{"formula": "monoclinic Cd2P3I", "sg": "C2/c", "xc": "DFT (r2SCAN)", "calculated maximum bandgap in the neighbourhood of the Fermi energy [eV]": 1.407, "calculated highest occupied to lowest unoccupied eigenvalue gap [eV]": 1.407, "lab value": "band gap = 1.74 eV (powder)"}
{"formula": "Rh(111) bonded to rhombohedral perovskite-structured LaAlO3(11−20)", "xc": "r2SCAN+rVV10", "equilibrium interfacial distance d0 [Å]": 1.96}
{"formula": "tetragonal Mg3Bi", "sg": "I4/mmm", "xc": "DFT (r2SCAN)", "unscreened Drude ħω_p [eV]": 7.08, "lowest principal unscreened plasma frequency [eV]": 6.57, "energy of the lowest-lying plasmon [eV]": 12.21, "plasmonic quality factor −ε1/ε2 at 633 nm": 0.52, "solar absorptivity of the opaque material [%]": 27, "daylight transmittance of a 10 nm film [%]": 18}
{"formula": "monoclinic RhPt2Bi4", "sg": "C2/m", "xc": "DFT (r2SCAN)", "N(EF) with SOC [per eV per atom]": 0.48}
{"formula": "monoclinic RbAgHfTe3", "sg": "P2_1/m", "xc": "r2SCAN+rVV10 and r2SCAN", "Fröhlich α (electrons)": 1.33, "conduction-band polaron binding energy [meV]": 23, "electron polaron mass [m_e]": 0.78, "Fröhlich α (holes)": 1.14, "binding energy E_pol of a hole polaron [meV]": 19, "polaron effective mass mp* (holes) [m_e]": 0.51}
{"formula": "Ir6Ga3Sn2B2", "sg": "P-62m", "xc": "DFT (r2SCAN)", "remark": "metallic, and in good metals electrons carry most of the heat", "bulk modulus divided by modulus of rigidity": 2.23, "longitudinal speed of sound [km/s]": 4.93, "shear-wave speed cs [km/s]": 2.61, "average sound velocity [km/s]": 2.92, "T_Debye [K]": 352, "lower limit of lattice thermal conductivity [W m-1 K-1]": 0.92}
{"formula": "tetragonal Ba2SrSc2O6", "sg": "I4/mmm", "case": "hole carriers", "xc": "HSE06 + spin-orbit coupling", "Seebeck coefficient at 600 K and a carrier concentration of 1e+18 cm⁻³ [μV/K]": 633, "Seebeck coefficient at 600 K and a carrier concentration of 1e+19 cm⁻³ [μV/K]": 435, "Seebeck coefficient at 600 K and a carrier concentration of 1e+20 cm⁻³ [μV/K]": 240, "Seebeck coefficient at 600 K and a carrier concentration of 1e+21 cm⁻³ [μV/K]": 94}
{"formula": "trigonal Rb2RhF6", "sg": "P-3m1", "xc": "DFT (r2SCAN)", "Rb phonon band center [cm-1]": 80, "Rh phonon band center [cm-1]": 271, "F phonon band center [cm-1]": 275}
{"formula": "trigonal Ra3MgTaNbO9", "sg": "P3m1", "xc": "DFT (r2SCAN)", "Vzz(Mg) [×10²¹ V/m²]": -0.103, "magnesium electric field gradient (EFG) asymmetry parameter": 0.00, "Mg quadrupolar coupling constant CQ (absolute value) [MHz]": 0.497, "highest NQR transition frequency for Mg [MHz]": 0.149, "Vzz(Ta) [×10²¹ V/m²]": 2.67, "tantalum electric field gradient (EFG) asymmetry parameter": 0.00}
{"formula": "CsLiUTe3", "sg": "Cmcm", "xc": "r2SCAN+rVV10", "hole mass along the a-axis [m_e]": 0.60, "hole effective mass along the c axis [m_e]": 1.4, "m*h,b [m_e]": 4.2}
{"formula": "tetragonal MgScHf2N", "sg": "P4/mmm", "xc": "DFT (PBEsol)", "lowest Γ-point phonon frequency excluding acoustic modes (imaginary reported as negative) [cm-1]": 131.6, "basal-plane ρe-ph at 300 K [μΩ cm]": 24.65, "phonon contribution to the c-axis resistivity at 300 K [μΩ cm]": 18.79, "electron-phonon coupling strength λ": 0.301, "mean free path le of conduction electrons at 300 K [nm]": 7.112}
{"formula": "Pt3AuO6", "sg": "Cmmm", "xc": "DFT (r2SCAN)", "bulk modulus B [GPa]": 222}